First-principles data

At the r²SCAN+rVV10 level, Ba2Bi2Sb [Immm] shows a volume of 37.6 Å³ per atom.
As measured, ScS (NaCl type, Fm-3m) has a density of 3.66 g/cm³ (298 K). According to r²SCAN+rVV10, ScS (scandium monosulphide) [P63/mmc] has a density of 3.58 g/cm³, a cohesive energy of 5.73 eV/atom and a states at Fermi level of 0.54 per eV per atom.
At the DFT-r2SCAN level, PbAcO2Cl [Cmcm] shows a calculated band gap of 3.47 eV.
At the DFT-r2SCAN level, GaLi2Pt [F-43m] shows a share of sunlight that a flat surface absorbs of 21 %, a plasmonic quality −ε1/ε2 at 633 nm of 2.72, a reflectance at 633 nm of 85 %, a transmittance of daylight through a film 10 nm thick of 45 %, a contrast of the reflectance between polarisations at 633 nm of 0 points and a ratio of the second-greatest to the greatest of the three principal plasma energies of 1.
According to DFT-PBEsol, cubic Laves phase LuAl2 [Fd-3m] has an electron-phonon coupling constant λ of 0.377 and an electrons' mean free path at 300 K of 6.726 nm.
When Ca4O6Pt (R-3c) is measured, the volume is 12.87 Å³/atom (296 K, diffraction). According to DFT-r2SCAN, Ca4O6Pt [R-3c] has a volume of 12.8 Å³ per atom.
According to LDA+U, TiSiO4 (titanium orthosilicate) [F-43m] has a mean electron effective mass of 4.55 electron masses.
At the DFT-r2SCAN level, O5Pb2U [C2/c] (temperature: 300) shows a lattice thermal conductivity in its best direction at 300 K by the Boltzmann equation in r2SCAN of 2.04 W/(m K), a lattice thermal conductivity in its worst direction at 300 K by the Boltzmann equation in r2SCAN of 1.08 W/(m K), a ratio of the best direction's lattice thermal conductivity to the worst's at 300 K by the Boltzmann equation in r2SCAN of 1.89, a mean lattice thermal conductivity with one isotope of each element at 300 K by the Boltzmann equation in r2SCAN of 1.47 W/(m K), a mean width of the phonons, as a share of their frequency, in r2SCAN at 300 K of 4.6 % and a share of the lattice thermal conductivity that is tunnelling between modes in r2SCAN at 300 K of 25 %.
According to DFT-HSE06, a (010) slab of Ge2N2O [Cmc21] (8.8 Å thick film) has a surface ionization energy of 7.43 eV.
At the r²SCAN+U level, Tl2CuMnCl6 [P4/mnc] shows a density of 5.03 g/cm³ and an energy above competing phases of 11 meV/atom.
According to DFT-HSE06, PbCuF6 [P-1] has a calculated band gap of 2.79 eV.
According to DFT-PBEsol, ordered AgAl0.5Ga0.5Te2 [P3m1] (1:1 superlattice) has a formation energy of -0.16 eV per atom.
According to DFT-r2SCAN, V2Ru [P-3m1] has a spin polarisation of the current, negative for the minority spin of 0.0 %, a lowest plasma frequency of any direction of 3.55 eV, a highest plasma frequency of any direction of 4.66 eV, a mean product of resistivity and mean free path of 13.8 10⁻¹⁶ Ω m², a resistivity times mean free path, along the best axis of 9.8 10⁻¹⁶ Ω m² and a resistivity times mean free path, along the worst axis of 17.3 10⁻¹⁶ Ω m².
According to the Bethe-Salpeter equation (on r²SCAN's bands), inverse perovskite LiSrH3 [Pm-3m] has a binding energy of the lowest singlet exciton by the Bethe-Salpeter equation of 0.214 eV, a height of the first bright exciton above the lowest singlet of 0.000 meV, a separation of the lowest singlet from the first that isn't dark of 0.000 meV, a total oscillator strength of the first bright exciton of 1.58 per nm³, a best-polarised oscillator strength of the first bright exciton of 1.6 per nm³ and a height of the lowest singlet exciton above the lowest triplet of 30.0 meV.
At the DFT-r2SCAN level, NaLi2P [P63/mmc] shows a volume of 18.0 Å³ per atom.
According to vdW-DF-cx, fluorite-type cobalt disilicide (under 10 GPa pressure) (remark: without LO-TO splitting) has a highest zone-center phonon frequency of 374 cm⁻¹.
At the DFT-PBEsol level, GeHfNi [F-43m] ((001) biaxial strain, ε∥ = -3.6%, ε⊥ = 0) shows a calculated band gap of 0.56 eV.
At the DFT-r2SCAN level, CdMg2 [Pnma] shows a formation energy of -0.08 eV per atom.
According to DFT-HSE06, GeO2Zn [P21/m] has a calculated smallest direct gap of 2.504 eV.
According to r²SCAN+U, CrLu2MnO7 [C2] has a density of 7.84 g/cm³ and an energy above competing phases of 77 meV/atom.
At the DFT-r2SCAN level, D019 Ni3Zr [P63/mmc] shows a density of states within about 0.2 eV of the Fermi level of 0.244 states/eV per atom.
At the r²SCAN+rVV10 level, Ag3CuF6 [P21/c] shows an energy above competing phases of 23 meV/atom, a cohesive energy of 3.33 eV/atom and a states at Fermi level of 0.16 per eV per atom.
According to mBJ, Ba2BiInS5 [Cmc21] has a calculated excess of the least direct gap over the band gap in mBJ of 0.40 eV.
According to DFT-HSE06, CsAg(NO3)2 [C2/m] has a calculated least direct gap of 4.49 eV.